Computed values

When 2H epsilon-GaSe is calculated with vdW-DF-cx, the enthalpy of formation is -0.55 eV/atom. Measurements on it find a formation enthalpy of -0.824 eV/atom (298 K). When Sc4Se3S2 (space group C2/m) is calculated with r2SCAN+rVV10, the enthalpy of formation is -2.05 eV/atom. We ran DFT-PBEsol on KLaHf2O6 (space group C2/m) (remark: doubtful: two programs disagree under PBEsol) and found that its enthalpy of formation is -3.15 eV/atom. We ran DFT-PBE on YCu2 (space group Imma) and found that its enthalpy of formation is -0.28 eV/atom. When Sr2CuZn2 (space group C2/m) is calculated with r2SCAN+rVV10, the enthalpy of formation is -0.14 eV/atom. When PdCu4 (space group Immm) is calculated with PET-OMAD-S (machine-learned potential), the enthalpy of formation is -0.06 eV/atom. When Hf3MoCo2Ge3 (space group Amm2) is calculated with DFT-HSE06, the enthalpy of formation is -0.52 eV/atom. We ran r2SCAN+U on CsMn2P6O18 (space group P-1) and found that its enthalpy of formation is -2.42 eV/atom. When AgCuCdSnS4 (space group I-4) is calculated with PET-MAD-S 1.6+D3(BJ) (machine-learned potential), the enthalpy of formation is -0.55 eV/atom. When GaCuOS (space group R-3m) is calculated with DFT-HSE06 (remark: doubtful: it includes the strain energy of another functional's geometry), the enthalpy of formation is -0.75 eV/atom. We ran DFT-r2SCAN on Ca3Pd2In3Ge (space group P-62m) and found that its enthalpy of formation is -0.65 eV/atom. When Cu2Ag (space group Fd-3m) is calculated with PET-OMat-S (machine-learned potential), the enthalpy of formation is 0.06 eV/atom. When K2V3MoF12 (space group R-3m) is calculated with r2SCAN+U, the enthalpy of formation is -3.03 eV/atom. We ran SevenNet-0 (machine-learned potential) on BaMg3Te4 (space group P63/mmc) and found that its enthalpy of formation is -1.05 eV/atom. When MnFeIr4Co2 (space group Pmmm) (2/2 SL) is calculated with DFT-HSE06 (remark: not the ground state; doubtful: it includes the strain energy of another functional's geometry), the enthalpy of formation is -0.02 eV/atom. We ran DFT-r2SCAN on Y2Pt2Si3 (space group Cmcm) and found that its enthalpy of formation is -1.08 eV/atom.